inverse spinel Fe2NiO4 (space group Imma) | HSEsol (remark: in the model cell's axes, which needn't be the real crystal's) | elastic stiffness coefficient c11: 342 GPa | elastic stiffness coefficient c12: 142 GPa | elastic stiffness coefficient c13: 163 GPa | elastic stiffness coefficient c33: 293 GPa | elastic stiffness coefficient c44: 88.8 GPa | elastic stiffness coefficient c66: 65.6 GPa
TaTi2Sr3O9 (space group P-3c1), double counting: following, bands: r2scan, kelvin: 600, wavelength: 5000 | r2SCAN+DMFT at 600 K with no U on the anions, paramagnetic, from the conductivity under 0.5 eV | ħω_p (DMFT, σ(ω) integrated from 0 to 0.5 eV): 2.57 eV
ZnSc6Se5(010) surface (space group C2/m), 17.2 Å film | HISS (remark: doubtful: it includes the strain energy of another functional's geometry) | surface energy γ: 0.88 J m⁻²
MgCo2V2O8 (space group C2/m) | HSE06 hybrid DFT | calculated energy gap: 3.66 eV
CaAsF10B (space group Pnma) | r2SCAN meta-GGA | EFG tensor eigenvalue Vzz for Ca: 1.55 ×10²¹ V/m² | calcium electric field gradient (EFG) asymmetry parameter: 0.64 | absolute value of the nuclear quadrupole coupling constant of calcium: 1.53 MHz | max. NQR freq. (Ca): 0.313 MHz | EFG tensor eigenvalue Vzz for B: -0.063 ×10²¹ V/m² | boron electric field gradient (EFG) asymmetry parameter: 0.48
SrZnOS (space group P63mc) | r2SCAN meta-GGA | ρ: 4.335 g/cm³ | ⟨dNN⟩: 2.149 Å | lattice parameter a: 3.914 Å | c-axis length: 11.61 Å [measured: a = 3.911, c = 11.614 Å (powder diffraction refinement)]
Sc2Pt6Zn11 (space group R-3m) | r2SCAN meta-GGA | E_f: -0.54 eV atom⁻¹
2H-WS2 (space group P63/mmc), +3.6% shear strain between [0001] and [11-20] | GFN1-xTB (tight binding) (remark: doubtful: it relaxed to a cell whose proportions differ from the given one's by over 8%) | energy relative to the unstrained structure: 0.811 meV per atom | σ_shear: 0.405 GPa
BaRhSbO6 (space group P312), Pd substituting for Rh, 1 in 6 | Hartree-Fock | total spin moment ms of the cell: 11 Bohr magnetons
HgSn3S4 (space group Cmmm) | PET-OMat-S (machine-learned potential) | compression modulus: 55 GPa
Pa2MnSeS4 (space group C2/m) | r2SCAN meta-GGA | electronic DOS at the Fermi energy: 0.095 per eV per atom
TaMnPt14 (space group P4/mmm) | r2SCAN meta-GGA | E_f: -0.35 eV atom⁻¹